Computed values

[DFT-PBEsol] C (Fd-3m), at 8 GPa: incompressibility = 480 GPa [expt.: C (diamond, Fd-3m) at ambient pressure: bulk modulus 443 GPa]
[GLLB-SC] stishovite (SiO2) (P42/mnm), -3.6% uniaxial strain along [110], other dimensions held: direction-averaged hole mass mh (harmonic mean) = 1.467 m0
[HSE06@PBE] CdCl2 (R-3m), at 3 GPa: calculated minimum direct energy gap = 4.926 eV [expt.: CdCl2 (R-3m) at ambient pressure: band gap 6.4 eV (single crystal, near-normal-incidence reflectance)]
[PBEsol+DMFT at 600 K, paramagnetic] Co(OH)2 (Fdd2), double counting: following, kelvin: 600: DMFT band gap in the paramagnetic phase = 4.3 eV, largest screened local moment along one axis from paramagnetic DMFT = 2.9 Bohr magnetons, largest DMFT instantaneous local moment m_inst along the spin quantisation axis = 2.90 Bohr magnetons